First-principles data

formula	space group	case	method	remark	result	measured
Cs2SeBr2F4	I4/mmm, tetragonal	-	r2SCAN+rVV10	-	electron effective mass mn* (density of states) 6.0 m_e; effective density of states at the conduction band edge at 300 K 3.7e+20 per cm³; energy separation to the next conduction band 2.27 eV; hole eff. mass 0.39 m_e; effective hole mass for density of states calculations 8.2 m_e; effective DOS Nv (T = 300 K) 5.9e+20 per cm³	-
Al5ZrY4	P4/mmm, tetragonal	-	PBEsol	-	formation energy from the elements -0.41 eV atom⁻¹	-
Ti2Co3Zn2	R-3m	-	r2SCAN	-	partial DOS of Ti 3d states at EF per eV and Ti atom 0.50; partial DOS of Co 3d states at EF per eV and Co atom 0.60; partial DOS of Zn 3d states at EF per eV and Zn atom 0.018	-
LaNiCuAl2	P4/nmm	-	r2SCAN	-	density of states at the Fermi energy 0.84 per eV per atom	-
Au3RbSe2	P-3m1, trigonal	conduction-band electrons	HSE06 + SOC	-	peak thermoelectric power factor per relaxation time at 300 K 7.2 ×10¹⁰ W/(m K² s); peak thermoelectric power factor per relaxation time at 600 K 26 ×10¹⁰ W/(m K² s); peak thermoelectric power factor per relaxation time at 900 K 48 ×10¹⁰ W/(m K² s)	-
NiY2	C2/m, monoclinic	-	r2SCAN	-	bulk modulus B0 52 GPa	-
IrBi2YO8	Cmmm, orthorhombic	-	r2SCAN	-	plasma energy 1.43 eV; vF,rms 2.32 ×10⁵ m/s; bulk resistivity × electron mean free path 59.7 ×10⁻¹⁶ Ω m²; smallest intraband plasma frequency 1.14 eV; max. plasma freq. 1.70 eV; ρλ product along the best axis 41.8 ×10⁻¹⁶ Ω m²	-
Bi2Ba2O5	P2_1/c, monoclinic	+1.5% uniaxial strain along [010]	PBEsol	-	hole conductivity effective mass (directional harmonic mean) 1.359 m_e; strain energy Es 0.961 meV per atom; uniaxial stress (tension positive) 1.102 GPa	-
beta-bismuth tetratitanate	-	+1% biaxial strain in the (001) plane	r2SCAN	-	V/N 12.3 Å^3/atom	unstrained Bi2Ti4O11 (C2/m): volume 12.24 Å³/atom (diffraction)
Y2Mn3Si5	P4/mnc	-	r2SCAN	-	magnetic moment 0.17 μ_B/atom	-
C20H20N2O8Zn	P-1, triclinic	-	r2SCAN+rVV10	-	electron effective mass along the a axis 1.8 m_e; effective electron mass at 12° to the [011] direction 20 m_e	-
Zn5TeSe4	I-4m2, tetragonal	Te vacancy, in the growth that favours it most	r2SCAN with HSE06 band edges	-	E_f(q = +2, EF = E_VBM) -0.16 eV; E_f(q = +1, EF = E_VBM) 1.25 eV; E_f(q = 0, EF = E_VBM) 1.81 eV	-
Al3AuTi2	P6_3/mmc, hexagonal	-	r2SCAN	-	magnitude of e²qQ/h at the Al site 1.35 MHz; highest nuclear quadrupole resonance frequency of aluminum 0.405 MHz	-
germanium disulphide (GeS2)	P3_121, trigonal	-	optB88-vdW	-	lowest zone-center optical phonon frequency (negative if imaginary) 56.31 cm⁻¹	-
Bi4Se5	C2/m, monoclinic	-	r2SCAN+rVV10	-	V/N 29.5 Å^3/atom	-
Ga4Ag4Ba3	Immm, orthorhombic	-	r2SCAN	-	calculated energy gap 0.00 eV	-
CuAg2FrSe2	C2/m, monoclinic	-	PET-MAD-S 1.6 (machine-learned potential)	doubtful: it relaxed to a cell whose proportions differ from the given one's by over 8%	lowest zone-center optical phonon frequency (negative if imaginary) 41.28 cm⁻¹	-
In3Rb2	I4/mmm, tetragonal	-	r2SCAN	-	G 12.3 GPa; Young modulus 30.5 GPa; ν 0.24; calculated density 4.49 g/cm3; B 18.8 GPa; universal elastic anisotropy index 1.2	-
bilayer with W0.25Mo0.75S2 on top of WSe2	-	-	r2SCAN+rVV10 with HSE06 band edges	-	band offset CBM(Mo0.75W0.25S2) − CBM(WSe2) -0.557 eV	-
Rb2Mn2(SO4)3	P213	-	HSE06	-	highest Mn on-site moment magnitude within atom-centered spheres 4.31 Bohr magnetons	-
NiPt	Pmma	at 3 GPa	PBEsol+DMFT	-	largest lasting magnetic moment of any d shell in the paramagnetic regime 0.360 Bohr magnetons; instantaneous d-shell moment (maximum over sites) 1.068 Bohr magnetons; quasi-particle mass in units of the bare band mass 1.671	-
SnTiBa2O6	Fm-3m, cubic	-	r2SCAN	-	energy above the ground-state hull 0.0 meV per atom; atomisation energy per atom 5.84 eV atom⁻¹; calculated density 6.66 g/cm3; ΔEf with SOC -2.936 eV atom⁻¹	-
hafnium monosulfide (HfS)	P6_3mc, hexagonal	-	M06-SX	-	calculated direct band gap 0.578 eV	-
Ti4GaC2S	P-6m2	(11-20) surface, 6.2 Å film	r2SCAN	-	calculated energy gap 0.00 eV	-